Simulation summary

According to r²SCAN, LiBeBO3 (P-1, #2) has an incompressibility of 104 GPa.
At the GGA-PBEsol level, Mg3Zr4N7 (Cmmm) shows an incompressibility of 213 GPa.
According to r²SCAN, GaVO2 (gallium vanadium oxide) (R-3m, #166) has an incompressibility of 120 GPa.
According to PET-MAD-S 1.6 (machine-learned potential), SrNbNO2 (I4/mcm, #140) has an incompressibility of 168 GPa.
At the r2SCAN+rVV10 level, wurtzite beryllium selenide shows an incompressibility of 81 GPa. When BeSe (zinc blende (B3), F-43m) is measured, the bulk modulus is 92.2 GPa (powder, 300 K).
At the r²SCAN level, Ga2AlPSb2 (Imm2, #44) shows an incompressibility of 63 GPa.
At the r²SCAN level, intermetallic TaNb6Zn (Pm-3, #200) shows an incompressibility of 174 GPa.
At the LDA level, intermetallic HfFeIrZn (F-43m, #216) shows an incompressibility of 217 GPa.
According to r²SCAN, Ge4Si5O18 (C2, #5) has an incompressibility of 42 GPa.
According to r²SCAN, ErMoC2 (erbium molybdenum carbide) (Pnma, #62) has an incompressibility of 213 GPa.
At the r²SCAN level, La5CO4 (I4/m, #87) shows an incompressibility of 124 GPa.
At the r²SCAN level, intermetallic Zr2AuGa2 (P4/mbm, #127) shows an incompressibility of 135 GPa.
According to r²SCAN, LaZrSbO6 (P-31c, #163) has an incompressibility of 137 GPa.
According to r²SCAN, NaTl-type LiIn has an incompressibility of 40 GPa. When it is measured, the bulk modulus is 39 GPa (NaTl type).
At the r²SCAN level, RhIrCuSi (F-43m) shows an incompressibility of 269 GPa.
According to r2SCAN+U, NiP2O7 (R-3) has an incompressibility of 91 GPa.
According to GGA-PBEsol, Zr4GaSi (zirconium gallium silicide) (I422, #97) has an incompressibility of 124 GPa.
At the r²SCAN level, intermetallic FrAu (Fm-3m, #225) shows an incompressibility of 10 GPa.
According to r2SCAN+U, V4Mo2O13 (P1) has an incompressibility of 69 GPa.
According to r²SCAN, MnCoSi2 (manganese cobalt silicide) (P21, #4) has an incompressibility of 207 GPa.
According to r2SCAN+rVV10, PbTe2 (lead telluride) (Pa-3, #205) has an incompressibility of 35 GPa.
According to r²SCAN, LaIr5 (P6/mmm) has an incompressibility of 239 GPa.
At the r²SCAN level, Y2Rh2Si (yttrium rhodium silicide) (C2/c, #15) shows an incompressibility of 114 GPa.
At the GGA-PBEsol level, Na4GaI3Cl2 (Cm, #8) shows an incompressibility of 19 GPa.
According to r2SCAN+rVV10, ZnGaAsS (Pmm2, #25) has an incompressibility of 76 GPa.
According to r²SCAN, intermetallic Zr3Nb5Pd2 (Amm2, #38) has an incompressibility of 143 GPa.
At the r²SCAN level, Pt3Ga5Si (platinum gallium silicide) (C2/c, #15) shows an incompressibility of 140 GPa.
According to r²SCAN, intermetallic NiCu8 (I4/mmm, #139) has an incompressibility of 171 GPa.
According to r²SCAN, intermetallic Mg2IrPd (P4/mmm, #123) has an incompressibility of 128 GPa.
At the r²SCAN level, SrGaGe (strontium gallium germanide) (P3m1, #156) shows an incompressibility of 50 GPa.
At the PET-OMat-S (machine-learned potential) level, Ta2Rh (I4/mcm) shows an incompressibility of 217 GPa.
At the r²SCAN level, ordered Sr0.5Ca0.5GaSn (P63/mmc, #194) shows an incompressibility of 46 GPa.